Computed values

- Pd2ZrO6 in No. 162: r²SCAN (remark: without LO-TO splitting) ω_max(Γ) 728 cm^-1
- CsCa4P2As in No. 123: HSE (remark: without LO-TO splitting) ω_max(Γ) 282 cm^-1
- BAl4AsSb4 in R3m: GGA-PBEsol (remark: without LO-TO splitting) ω_max(Γ) 543 cm^-1
- In5As4Sb in No. 160, uniaxial strain ∥ [11-20]: -0.75%: GGA-PBEsol (remark: without LO-TO splitting) ω_max(Γ) 217 cm^-1
- Ag3Co(CN)6 in P-31m: r²SCAN (remark: without LO-TO splitting) ω_max(Γ) 2266 cm^-1 [measured: highest zone-centre phonon 2205 cm⁻¹ (80 K, Raman spectroscopy)]
- SrIrBN in No. 129: MACE-MPA-0 (machine-learned potential) (remark: without LO-TO splitting) ω_max(Γ) 1068 cm^-1
- Ti2Sn3S7Se3 in No. 156, uniaxial strain ∥ [11-20]: +1.5%: rVV10 (remark: without LO-TO splitting) ω_max(Γ) 338 cm^-1
- Sn3Ge7 in No. 160: PET-OMAD-S (machine-learned potential) (remark: without LO-TO splitting) ω_max(Γ) 265 cm^-1
- RbBiS2 in R-3m: r²SCAN+rVV10 (remark: without LO-TO splitting) ω_max(Γ) 257 cm^-1
- Ca2MoO4 in No. 61: r²SCAN+U (remark: without LO-TO splitting) ω_max(Γ) 740 cm^-1
- Ga4AlAs3Sb2 in No. 160, (10-10)-plane biaxial strain: -2.4%: GGA-PBEsol (remark: without LO-TO splitting) ω_max(Γ) 370 cm^-1
- K2YBiS4 in No. 10, +2.25% uniaxial deformation along [100], cell otherwise fixed: HSE (remark: without LO-TO splitting) ω_max(Γ) 263 cm^-1
- Nd2O2Te in I4/mmm: r²SCAN (remark: without LO-TO splitting) ω_max(Γ) 479 cm^-1
- C13H10N4S5 in No. 5, at 0.5 gigapascals: rVV10 (remark: without LO-TO splitting) ω_max(Γ) 3285 cm^-1
- chalcopyrite CuGaS2, uniaxial strain ∥ [110]: -3%: PET-OMat-S (machine-learned potential) (remark: without LO-TO splitting) ω_max(Γ) 350 cm^-1 [measured: unstrained CuGaS2 (chalcopyrite, I-42d): highest zone-centre phonon 372 cm⁻¹ (Raman spectroscopy)]
- Zr2RuPd in No. 225: GGA-PBEsol (remark: without LO-TO splitting) ω_max(Γ) 194 cm^-1
- AgGaSTe in I212121: r²SCAN (remark: without LO-TO splitting) ω_max(Γ) 322 cm^-1
- Mo3Si4Ge2 in No. 5: PET-OMAD-S (machine-learned potential) (remark: without LO-TO splitting) ω_max(Γ) 391 cm^-1
- Sn3S2Se4 in No. 156, +1% uniaxial deformation along [0001], cell otherwise fixed: rVV10 (remark: without LO-TO splitting) ω_max(Γ) 290 cm^-1
- barylite-1O (BaBe2Si2O7): r²SCAN (remark: without LO-TO splitting) ω_max(Γ) 1055 cm^-1
- Ba4N2HBr in No. 166, (0001)-plane biaxial strain: -1.5%: r²SCAN (remark: without LO-TO splitting) ω_max(Γ) 743 cm^-1
- NbVNi8 in No. 47: SevenNet-l3i5 (machine-learned potential) (remark: without LO-TO splitting) ω_max(Γ) 264 cm^-1
- K3SbO3 in No. 198: r²SCAN (remark: without LO-TO splitting) ω_max(Γ) 674 cm^-1
- Zn2SiO5 in No. 44: r²SCAN (remark: without LO-TO splitting) ω_max(Γ) 1073 cm^-1
- Mg2CdZnS4 in No. 8: GGA-PBEsol (remark: without LO-TO splitting) ω_max(Γ) 358 cm^-1
- behoite (Be(OH)2): r²SCAN (remark: without LO-TO splitting) ω_max(Γ) 3582 cm^-1
- RbAlSe2 in No. 70: r²SCAN+rVV10 (remark: without LO-TO splitting) ω_max(Γ) 449 cm^-1
- MoMn2AlB4 in No. 47: GGA-PBEsol (remark: without LO-TO splitting) ω_max(Γ) 897 cm^-1
- BaMgOS in No. 186: GGA-PBEsol (remark: without LO-TO splitting) ω_max(Γ) 634 cm^-1
- Ag2UO4 in No. 65: GGA-PBEsol (remark: without LO-TO splitting) ω_max(Γ) 607 cm^-1
- Y3PtAl3Si2 in No. 189: GGA-PBEsol (remark: without LO-TO splitting) ω_max(Γ) 342 cm^-1
- PdTiF6 in No. 148: r²SCAN (remark: without LO-TO splitting) ω_max(Γ) 626 cm^-1